Calculated properties

Within HSE, the (100) surface of CsNaPo (P4/nmm) (8.0 Å film) is found to have an E_vac − E_VBM of 4.1 eV. monoclinic tripotassium hydrogen diselenate (C2/c) was studied in r2SCAN+rVV10, where its net spin moment equals 0.0 μB/atom. Within r²SCAN, YMgAl (P-62m) is found to have a real part of the dielectric constant at a wavelength of 633 nm of -5.6 and an imaginary relative permittivity (2nk) at 633 nm of 23. Y2PtIn (P4/mmm) was studied in PET-OMAD-S (machine-learned potential), where its minimum optical phonon frequency ω_min at the Γ point (imaginary modes negative) equals 73.58 1/cm. Within GGA-PBEsol, hexagonal Al3IrTa2 (P6_3/mmc) is found to have a cell volume per atom of 15 Å3/atom. Within GGA-PBEsol, orthorhombic Y4SbS3 (Cmmm) (remark: without LO-TO splitting) is found to have an ω_max(Γ) of 319 1/cm. cubic BiRhTe (P2_13) (under 3 GPa pressure) was studied in TASK (remark: doubtful: the gap is so narrow that the bands may be inverted), where its directionally averaged hole effective mass (harmonic mean) equals 0.234 m0. Ruddlesden-Popper strontium orthotitanate (+2.4% [110]/[001] shear strain) was studied in GGA-PBEsol, where its minimum optical phonon frequency ω_min at the Γ point (imaginary modes negative) equals 112.8 1/cm, its average ε_∞ equals 5.030 and its long-wavelength index of refraction (isotropic average) equals 2.243. Measurements on unstrained Sr2TiO4 (I4/mmm) find an electronic permittivity of 4.5 (powder, infrared reflectivity fit). rhombohedral MgCe3Rb3Se8 (R-3m) was studied in r2SCAN+rVV10, where its distance between the nearest magnesium and selenium atoms equals 2.83 Å, its distance between the nearest cerium and selenium atoms equals 2.88 Å and its distance between the nearest rubidium and selenium atoms equals 3.40 Å. Within r2SCAN+rVV10, face-centered cubic Pt(111) on top of hexagonal MgTe(11-20) (remark: this method failed a lab check: work of separation) is found to have a work of separation of 1.66 J/m^2. trigonal zinc sulfide (P3m1) was studied in r²SCAN, where its ω_max equals 343 1/cm, its frequency of the highest longitudinal optical (LO) mode at the Γ point equals 343 1/cm, its first moment of the normalized phonon density of states equals 214 1/cm, its θ_D (from mean phonon frequency) equals 410 K, its widest phononic band gap equals 65 1/cm and its vibrational energy at 0 K equals 39.8 meV atom⁻¹. In the lab, ZnS (zinc blende, F-43m) shows a Debye temperature of 329 K (from elastic constants). In the lab, ZnS (β, F-43m) shows a zone-centre LO phonon of 352 cm⁻¹. Within PET-OMat-S (machine-learned potential), rhombohedral cesium hexafluoroosmate(V) (R-3) (-1.5% [1-100] uniaxial strain) is found to have a minimum optical phonon frequency ω_min at the Γ point (imaginary modes negative) of 46.18 1/cm. hexagonal GaAuV4C2 (P-6m2) was studied in r²SCAN, where its N(E_F) including spin-orbit coupling equals 0.46 per eV per atom. orthorhombic Zn3Ir2Ni (Cmmm) was studied in r²SCAN, where its ε_2^inter(0.5 eV) equals 52, its ε_2^inter(0.75 eV) equals 26, its ε_2^inter(1 eV) equals 17, its ε_2^inter(1.25 eV) equals 15, its ε_2^inter(1.5 eV) equals 20 and its ε_2^inter(2 eV) equals 18. tetragonal GeSi2P4 (P-42m) was studied in r²SCAN, where its EFG tensor eigenvalue V_zz for Ge equals -0.92 ×10²¹ V/m², its EFG asymmetry parameter η at the Ge site equals 0.00, its magnitude of C_Q(Ge) equals 4.34 MHz, its highest zero-field quadrupole resonance frequency of the Ge nuclei equals 0.724 MHz, its EFG tensor eigenvalue V_zz for Si equals 0.27 ×10²¹ V/m² and its EFG asymmetry parameter η at the Si site equals 0.58. Within HSE, CaPb2S3 (Immm) is found to have a calculated smallest valence-to-conduction band separation at the same k-point of 1.99 eV, a calculated electronic band gap E_g with SOC included of 1.27 eV and a calculated min. direct gap (incl. SOC) of 1.27 eV.